Crystal	Space group	System	Functional	Remark	Result	experiment
CsK3Cl4(11-20) surface	R-3m	9.2 Å film	WC	doubtful: it includes the strain energy of another functional's geometry	surface energy 0.25 J/m²	-
SrBe2As2	P-3m1	-	r2SCAN+rVV10	-	volume 18.9 Å³ per atom	-
Y3BiO4Cl4	Pmm2	-	r2SCAN+rVV10	-	density 5.47 g/cm³; energy above competing phases -6 meV/atom; cohesive energy 5.70 eV/atom	-
LiAlH4	P2_1/c	-	PBE0	-	net moment 0.00 μB per atom	-
Sc4AlGaN6	C2/m	+1.6% biaxial strain in the (001) plane	GGA-PBEsol	-	static permittivity 142.8	-
TiNbCP	P4/mmm	-	GGA-PBE	-	density of states within about 0.2 eV of the Fermi level 0.510 states/eV per atom; mean Fermi velocity 5.838 10⁵ m/s; shear modulus (Hill average) 124.3 GPa; Young's modulus (Hill average) 308.1 GPa; elastic constant C11 373.1 GPa; elastic constant C13 68.82 GPa	-
Au	-	+2% biaxial strain in the (001) plane	r²SCAN	-	resistivity from phonons at 300 K (in the basal plane) 2.934 μΩ cm; resistivity from phonons at 300 K (along c) 2.866 μΩ cm; electron-phonon coupling constant λ 0.211; electrons' mean free path at 300 K 30.32 nm	unstrained Au (Fm-3m): resistivity = 2.21 μΩ cm (at 293 K), electron–phonon coupling constant = 0.13 (femtosecond pump-probe reflectivity); unstrained Au (fcc, Fm-3m): resistivity = 2.2 μΩ cm (300 K)
Pb3Zn17S17	P3m1	wavelength: 555, thickness: 200	PBEsol, for the best-conducting or the mean polarisation	above a zero of ε1 at 0.80 eV that is too damped to count	energy of the lowest plasmon for the best-conducting or the mean polarisation 16.15 eV	-
CsRbCu2O2	Immm	-	r²SCAN	-	energy of formation -1.06 eV per atom	-
Pb2P2Se6	P-31c	-	HSE	-	computed band gap 1.61 eV	Pb2P2Se6 (P21/c): band gap = 1.88 eV
LiSr2MnH6	P-3m1	-	HSE	-	computed least direct gap 2.99 eV	-
NiPdO2	R-3m	-	r²SCAN	-	density 7.67 g/cm³; energy above competing phases -20 meV/atom; cohesive energy 4.51 eV/atom; states at Fermi level 0.38 per eV per atom	-
Y3AlN4(11-20) surface	R-3m	8.3 Å film	GGA-PBEsol	-	surface energy 2.10 J/m²	-
NaAsTeO6	P312	-	r²SCAN	-	density 4.78 g/cm³; energy above competing phases -59 meV/atom; cohesive energy 3.97 eV/atom	-
Co2FeInSe4	I2_12_12_1	-	r²SCAN	-	density 5.41 g/cm³; cohesive energy 3.68 eV/atom; states at Fermi level 0.463 per eV per atom	-
Ge2SiC	P-4m2	-	r2SCAN+D3(BJ)	-	density of states within about 0.2 eV of the Fermi level 0.041 states/eV per atom	-